{"formula": "cubic La4Ge3", "sg": "I-43d", "xc": "HSE", "theoretical energy band gap [eV]": 0.00}
{"formula": "orthorhombic Tl2(HF2)F", "sg": "Immm", "xc": "HSE", "theoretical energy band gap [eV]": 3.97}
{"formula": "orthorhombic Ir2Si3", "sg": "Pmn21", "xc": "r²SCAN", "theoretical energy band gap [eV]": 0.00}
{"formula": "rhombohedral Tl2MnSnCl6 (11-20) surface", "sg": "R-3", "case": "7.4 Å thin film", "xc": "HSE12", "remark": "not the ground state", "theoretical energy band gap [eV]": 4.50}
{"formula": "orthorhombic CdHg2S3", "sg": "Imm2", "xc": "LDA", "theoretical energy band gap [eV]": 0.00}
{"formula": "rhombohedral MgZrO3", "sg": "R-3", "xc": "HSE12s", "theoretical energy band gap [eV]": 6.60}
{"formula": "rhombohedral Ba2Cu2IrO6", "sg": "R-3m", "xc": "HSE", "theoretical energy band gap [eV]": 0.61}
{"formula": "rhombohedral Na3In3IrO8", "sg": "R-3m", "xc": "HSE", "theoretical energy band gap [eV]": 1.41}
{"formula": "monoclinic LiPbInBr4", "sg": "P21/m", "xc": "r2SCAN+rVV10", "theoretical energy band gap [eV]": 2.79}
{"formula": "beta-Mn2V2O7", "sg": "C2/m", "case": "-1.6% biaxial strain in the (001) plane", "xc": "r²SCAN", "theoretical energy band gap [eV]": 0.35, "experiment": "unstrained Mn2V2O7 (beta, monoclinic thortveitite-like, C2/m): band gap = 1.75 eV (powder, UV-vis diffuse reflectance)"}
{"formula": "tetragonal Sr2Ag4Sn3Ge", "sg": "P-4m2", "xc": "r²SCAN", "theoretical energy band gap [eV]": 0.00}
{"formula": "tetragonal La2Mn3FeSi4", "sg": "P-4m2", "xc": "r²SCAN", "theoretical energy band gap [eV]": 0.00}
{"formula": "wolframite-type InVO4", "sg": "P2/c", "xc": "HSE", "theoretical energy band gap [eV]": 3.04}
{"formula": "tetragonal BeSe", "sg": "P42/mnm", "case": "uniaxial [001] strain of +2%", "xc": "PBEsol0", "theoretical energy band gap [eV]": 4.29, "experiment": "unstrained BeSe (F-43m): band gap = 4.2 eV"}
{"formula": "rhombohedral Ga4Al3P3Sb4", "sg": "R3m", "xc": "r²SCAN", "theoretical energy band gap [eV]": 0.00}
{"formula": "triclinic C36H34CoN2O6", "sg": "P-1", "xc": "r2SCAN+rVV10", "theoretical energy band gap [eV]": 1.43}
{"formula": "trigonal YSc2C2", "sg": "P-3m1", "xc": "HSE", "theoretical energy band gap [eV]": 0.00}
{"formula": "D019 Fe3Ga (10-10) surface", "case": "8.8 Å thin film", "xc": "GAM", "theoretical energy band gap [eV]": 0.00}
{"formula": "tetragonal AlTi8Sn7F48", "sg": "P4/mmm", "xc": "HSE", "theoretical energy band gap [eV]": 1.48}
{"formula": "monoclinic Ba5ScTi4O15", "sg": "Cm", "xc": "r²SCAN", "theoretical energy band gap [eV]": 0.00}
{"formula": "h-W2N3", "case": "uniaxial [0001] strain of +1.2%", "xc": "HISS+SOC", "theoretical energy band gap [eV]": 0.00}
{"formula": "TlFeNpO6", "sg": "P-31c", "xc": "HSE", "theoretical energy band gap [eV]": 2.53}
{"formula": "orthorhombic LaYCu2", "sg": "Amm2", "xc": "HSE", "theoretical energy band gap [eV]": 0.00}
{"formula": "Pb4Hf3TeO13", "sg": "R3m", "xc": "HSE", "theoretical energy band gap [eV]": 2.51}